First-principles data

KTiO(AsO4) (potassium titanyl arsenate) (space group Pna21)
functional: HSE06+D3
calculated band gap: 4.96 eV
observed: optical gap = 3.22 eV (along b, polarized transmission)

ordered In0.5Ga1.5Sn (space group Cmcm)
functional: r²SCAN
plasma frequency: 8.03 eV
rms Fermi velocity: 12.1 ×10⁵ m/s
resistivity times mean free path: 9.62 ×10⁻¹⁶ Ω m²
lowest plasma frequency: 6.68 eV
highest plasma frequency: 10.13 eV
resistivity times mean free path along best axis: 6.43 ×10⁻¹⁶ Ω m²